First-principles data

Zr(O2)(SO4) (space group Pnma)
functional: r²SCAN
electron density of states mass: 5.1 m_e
effective density of conduction states at 300 K: 2.9e+20 per cm³
distance to the next conduction band: 0.00 eV
hole mass: 3.1 m_e
hole density of states mass: 12 m_e
effective density of valence states at 300 K: 1e+21 per cm³

ordered NiGe0.5Si0.5 (space group P21/m)
functional: r²SCAN
phonon energy below which half of the resistivity at 77 K lies: 16 meV

Pd5Ge2 (space group C2/c)
functional: r²SCAN
interband ε2 (0.5 eV): 87
interband ε2 (0.75 eV): 52
interband ε2 (1 eV): 41
interband ε2 (1.25 eV): 34
interband ε2 (1.5 eV): 25
interband ε2 (2 eV): 18

C15H12BrNO2S (space group P-1)
functional: HSE
calculated least direct gap: 2.97 eV
calculated band gap with spin-orbit coupling: 2.96 eV

Zn2Sn2As3N (space group C2), Ni_Sn, in equilibrium with the phases into which the crystal would decompose
functional: r2SCAN with HSE06 band edges
formation energy with Fermi level in mid gap: 2.46 eV

(111)-oriented CePd2Al2 surface (space group P4/nmm)
functional: r²SCAN
work function: 3.7 eV

BaGeRuO6 (space group P312)
functional: r²SCAN
net moment: 0.0 μB/atom

double perovskite Sr2YNbO6, neutral V_Nb
functional: r²SCAN
change of the net moment by a vacancy: 1 μB

CaAl2S4 (space group I422), -1.6% uniaxial strain along [100]
functional: evGW0@r2SCAN
calculated band gap: 5.3 eV
observed: unstrained CaAl2S4 (Fddd): band gap 4.63 eV (single crystal, 300 K, optical energy gap)

Ti2Mn4Al3C3 (space group C2/c)
functional: r²SCAN
shear modulus: 105 GPa
Young's modulus: 247 GPa
Poisson ratio: 0.17
density: 5.02 g/cm³
hydrostatic bulk modulus: 126 GPa
universal anisotropy index: 0.14

Ti3Al (space group I4/mmm), on the lattice of Ti3In
functional: PBEsol+DMFT
calculated band gap: 0.0 eV
observed: unstrained Ti3Al (P63/mmc): band gap 0 eV (metallic, no gap)

hexagonal CdSe, Ti_Cd
functional: HSE
zero phonon line (electron capture at charge +2): 1.18 eV
relaxation energy (electron capture at charge +2): 0.40 eV
mean phonon energy (electron capture at charge +2): 25 meV
lower bound on the Huang Rhys factor (electron capture at charge +2): 15.8
classical barrier to nonradiative capture (electron capture at charge +2): 0.38 eV
emission peak if radiative (electron capture at charge +2): 0.78 eV

MoRu3 (space group P63/mmc)
functional: HSE
remark: doubtful: it includes the strain energy of another functional's geometry
energy of formation: -0.1 eV/atom

La2CuN2F2 (space group I4/mmm), at 300 K
functional: r²SCAN
median free path (heat carriers): 16 nm
median speed (heat carriers): 2.8 km/s
median lifetime (heat carriers): 6.0 ps

Mg7Ag (space group I4/mmm)
functional: r²SCAN
interband ε2 (3 eV): 2.2
interband ε2 (5 eV): 0.62

amorphous Sb34Ge29Te37
functional: r2SCAN with HSE06's shift
remark: a learned potential made the glass; this method failed a lab check: Tauc gap, between like materials
calculated Tauc gap: 0.341 eV

Sc(OH)I2·5H2O (space group P-1)
functional: r2SCAN+rVV10
shear modulus: 6.6 GPa
Young's modulus: 17.6 GPa
Poisson ratio: 0.33
density: 2.62 g/cm³
hydrostatic bulk modulus: 14.1 GPa
universal anisotropy index: 2.6

RhSbS (space group Pca21)
functional: r²SCAN
mean Bader charge (Rh): -0.08 e
mean Bader charge (Sb): 0.72 e
mean Bader charge (S): -0.64 e

Li4AgCu3F12 (space group Im-3)
functional: r²SCAN
energy of formation: -2.3 eV/atom

La2YSe3 (space group P-3m1)
functional: r2SCAN+rVV10
width of hyperbolic range: 0.00 eV
mean interband ε2 from 800 to 2500 nm: 4.1

Sr6LaCr(BO3)6 (space group R-3)
functional: HSE
remark: the magnetic order is undecided
largest atomic moment: 2.47 μB
magnetisation: 0.09 T
lead of parallel spins over the best other order: 0.0 meV per magnetic atom

Ba3CeIr2O9 (space group P63/mmc)
functional: r²SCAN
shear modulus: 51 GPa
Young's modulus: 136 GPa

Sc4SiTe3 (space group I4/mmm)
functional: r²SCAN
states at the Fermi level: 0.47 per eV per atom

RbK2PdF5 (space group P4/mbm)
functional: r²SCAN
remark: has imaginary modes; without LO-TO splitting
top optical phonon: 551 cm-1